DFT results

Gd2Ir2CuSi3 (Amm2)
functional: r2SCAN
crystal density: 10.07 g/cm3
decomposition energy ΔEd (compound minus competing phases): -6 meV/atom
cohesive energy: 6.01 eV per atom
total DOS at the Fermi energy: 0.32 per eV per atom

Ti2PbC MAX phase
functional: a learned potential, quasi-harmonic to first order, on a structure that the potential relaxed and DFT didn't
αL (directional avg., 300 K, ML potential): 8.3 ppm/K
linear thermal expansivity α averaged over 300–1000 K with a machine-learned force field: 9.2 ppm/K
thermodynamic Grüneisen parameter at 300 K computed with a machine-learned interatomic potential: 1.45
thermal pressure coefficient αK_T at 300 K (MLIP): 3.23 MPa/K
a-axis CTE at 300 K (MLIP): 7.8 ppm/K
b-axis CTE at 300 K (ML potential): 7.8 ppm/K

K2TiS3 (C2/c, #15)
functional: r²SCAN+rVV10
magnetization M: 0.00 μB/atom

ordered Cd0.5Zn0.5S (P-4m2, #115), (001) plane strained biaxially by -2.4%
functional: PBEsol
remark: without LO-TO splitting
highest phonon wavenumber at q = 0 (without LO–TO splitting): 318 1/cm

B3P3N8 (Pm, #6)
functional: HSE06
calculated smallest direct gap: 3.89 eV

ThRu2B2 (Fddd, #70)
functional: r2SCAN
crystal density: 10.19 g/cm3
decomposition energy ΔEd (compound minus competing phases): -51 meV/atom
cohesive energy: 6.82 eV per atom
total DOS at the Fermi energy: 0.28 per eV per atom

HfVP (Pnma, #62)
functional: r2SCAN
volume: 14.8 A^3/atom

Be3B2N4 (P63/mmc, #194)
functional: r2SCAN
crystal density: 3.02 g/cm3
decomposition energy ΔEd (compound minus competing phases): 228 meV/atom
cohesive energy: 5.83 eV per atom

TaW2CN2 (P-6m2, #187), in the TaNb2CN2 lattice
functional: r2SCAN
phonon-limited basal-plane resistivity at 300 K: 24.78 μΩ cm
c-axis resistivity due to electron-phonon scattering at 300 K: 24.76 μΩ cm
electron-phonon coupling constant λ: 0.458
electron mean free path λ (300 K): 5.905 nm

La2WO6 (Ccce, #68)
functional: r2SCAN
magnetization M: 0.00 μB/atom

L10 MnRh (P4/mmm)
functional: PBE
volume: 13.3 A^3/atom
lab value: volume = 13.75 Å³/atom (diffraction)

LiSr2MnN4 (P21)
functional: r2SCAN
volume: 14.1 A^3/atom